r2SCANh gives stannite Cu₂S₄SnZn an energy of formation of -0.61 eV/atom. In experiments on Cu2S4SnZn (I-4), the formation enthalpy is -467.6 kJ/mol.